formula	space group	system	theory	remark	result	measured
SrCrSi4O10	P4/ncc	-	r2SCAN+U shifted to the HSE06 gap	-	threshold energy for direct absorption of 1 per micrometer 4.92 eV; calculated energy difference ΔE (absorption onset minus band gap) 0.59 eV; threshold energy for direct absorption of 10 per micrometer 5.86 eV; α_direct at λ = 589 nm 0.00 per μm; ideal solar cell efficiency for a 0.5 μm thick absorber with direct absorption only 0.0 %	-
LiCe2I6	P-1	-	r2SCAN+rVV10	-	spacing between the uppermost valence band and the next one of like spin 0.03 eV; energy separation between the spin-up and spin-down valence-band maxima 2.36 eV	-
SrSeF	Immm	-	DFT (r2SCAN)	-	average Bader volume of Sr 18.1 Å3; average Bader volume of Se 31.8 Å3; average Bader volume of F 16.6 Å3	-
Ca6SO2I6	P-31m	-	rVV10	-	harmonic mean of the directional hole effective masses 0.563 m_e; Hill shear modulus 10.14 GPa; E_VRH 27.15 GPa; C11 54.51 GPa; C12 32.78 GPa	-
La2PdGa4Al3	P-4m2	-	DFT (r2SCAN)	-	La-5d N(E_F) per eV per La atom 0.49; La-4f N(E_F) per eV per La atom 0.10; Pd-4d N(E_F) per eV per Pd atom 0.23; Ga-4s N(E_F) per eV per Ga atom 0.051; Ga-4p N(E_F) per eV per Ga atom 0.27; Al-3p N(E_F) per eV per Al atom 0.16	-
La2TaON3	Immm	-	DFT (r2SCAN)	-	hole eff. mass (c direction) 0.58 m_e; hole effective mass along the b axis 0.62 m_e; hole eff. mass (a direction) 3.5 m_e	-
coesite (silica)	C2/c	silicon-site aluminum, frac. coords [0.22, 0.41, 0.46], Wyckoff symbol 8f	r2SCAN with HSE06 band edges	further charges may be stable	zero-phonon line energy E_ZPL for capture of an electron by the defect with charge 0 5.37 eV; relaxation energy E_rel (electron capture, initial charge 0) 1.50 eV; mean energy of the phonons coupled to electron capture by a center of charge 0 87 meV; lower bound to the Huang-Rhys S factor for electron capture at a centre in charge state 0 17.3; classical electron capture barrier ΔE_b (initial charge 0) 2.48 eV; vertical emission energy for radiative electron capture by the 0 state 3.86 eV	-
NaCuC2	P4/mmm	-	DFT (r2SCAN)	without LO-TO splitting	top zone-centre optical mode 2001 1/cm	-
VMn7C2	P4/mmm	-	DFT (r2SCAN)	-	cell volume per atom 13 Å³ per atom	-
Mg2MnTaO6	P1	-	r2SCAN+U	-	B/G ratio 1.91; compressional wave velocity 7.01 km/s; transverse speed of sound 3.89 km/s; average sound velocity 4.34 km/s; Debye temperature (Θ_D) 587 K; κ_L,min 1.7 W/m·K	-
α-alumina	-	-	AM05	-	G (polycrystalline average) 154 GPa; effective isotropic Young modulus Y 382 GPa; aggregate Poisson's ratio 0.236; C11 467 GPa; C12 154 GPa; C13 115 GPa	shear modulus = 160 GPa (density 4000 kg/m3, read from graph), Young's modulus = 380 GPa (FP fiber), Poisson's ratio = 0.23, C11 = 497 GPa (trigonal, single crystal, 298 K, adiabatic), C12 = 163.6 GPa (single crystal, 300 K), C13 = 112.2 GPa (trigonal, single crystal, 300 K)
ZrSn2Se6	-	selenium-site antimony in a sheet, 1 out of 24	DFT (PBEsol)	doubtful	work function φ 5.4 eV	-
Eu2Fe2Ge2C	C2/m	-	DFT (r2SCAN)	-	ρλ along the worst axis 53.6 ×10⁻¹⁶ Ω m²; degree of transport spin polarisation 12 %	-
Sn (tin)	P6/mmm	-	DFT (r2SCAN)	-	Sn-5s N(E_F) per eV per Sn atom 0.080; Sn-5p N(E_F) per eV per Sn atom 0.38	-
CaAgSi	Imm2	-	DFT (r2SCAN)	-	nearest-neighbour spacing d(Si–Si) 2.54 Å; minimum silver–silicon bond distance d_min 2.63 Å; minimum calcium–silicon bond distance d_min 3.04 Å; minimum calcium–silver bond distance d_min 3.06 Å	-
SrZn2As2	P-3m1	-	DFT (r2SCAN)	-	ΔE_f -0.8 eV atom⁻¹	-